First-principles data

- rhombohedral GaGeNi [#166]: r2SCAN E_above_hull 40 meV/atom, crystal binding energy relative to isolated atoms 4.05 eV per atom, density of states at the Fermi level 0.32 per eV per atom, bare electronic specific heat coefficient γ 2.28 mJ/(mol K²), mass per unit volume 7.49 g/cc
- CaVOSe2 [C2/m]: r2SCAN E_above_hull 98 meV/atom, crystal binding energy relative to isolated atoms 4.82 eV per atom, density of states at the Fermi level 0.14 per eV per atom, bare electronic specific heat coefficient γ 1.60 mJ/(mol K²), mass per unit volume 4.83 g/cc
- cubic FeIr7 [#225]: PBEsol+DMFT (remark: not the ground state) Sommerfeld coefficient γ 30.504 mJ/(mol K²)
- Ca2Ir4ZnP3 [P-4m2]: r2SCAN E_above_hull 58 meV/atom, crystal binding energy relative to isolated atoms 5.28 eV per atom, density of states at the Fermi level 0.28 per eV per atom, bare electronic specific heat coefficient γ 6.6 mJ/(mol K²), mass per unit volume 10.29 g/cc, heat of formation with spin-orbit effects included -0.831 eV per atom
- monoclinic Ba2Ir3NiO12 [#12]: r²SCAN+U E_above_hull 81 meV/atom, density of states at the Fermi level 0.46 per eV per atom, bare electronic specific heat coefficient γ 19.4 mJ/(mol K²), mass per unit volume 7.67 g/cc, heat of formation with spin-orbit effects included -1.444 eV per atom
- orthorhombic FePt3V2 [#65]: PBEsol+DMFT (remark: not the ground state) Sommerfeld coefficient γ 42.300 mJ/(mol K²)
- orthorhombic B2TiW [#26], (010) face, 4.5-Å-thick slab: PBEsol+DMFT Sommerfeld coefficient γ 4.352 mJ/(mol K²)
- NiPt [I41/amd], (001) surface, 7.6 Å film: PBEsol+DMFT Sommerfeld coefficient γ 15.004 mJ/(mol K²)
- HfRu2Cu [P4/mmm], at 8 GPa: PBEsol+DMFT Sommerfeld coefficient γ 13.628 mJ/(mol K²)
- rhombohedral gallium (Ga) [#166]: PET-MAD, harmonic, at constant volume, on a structure that the potential relaxed and DFT didn't harmonic vibrational heat capacity at T = 298 K using a machine-learning force field (MLFF) 24.1 J/(mol K) [observed: Ga (Cmce): heat capacity = 26.1 J/(mol K) (298.15 K, evaluated compilation)]
- tetragonal BeMgP4Sn2 [#82]: r²SCAN, harmonic, at constant volume r²SCAN-calculated harmonic lattice heat capacity C_v at 298 K 170.4 J/(mol K)
- tetragonal AcHgLa2 [#123]: r2SCAN E_above_hull 36 meV/atom, crystal binding energy relative to isolated atoms 3.26 eV per atom, density of states at the Fermi level 1.19 per eV per atom, bare electronic specific heat coefficient γ 11.16 mJ/(mol K²), mass per unit volume 8.45 g/cc, heat of formation with spin-orbit effects included -0.318 eV per atom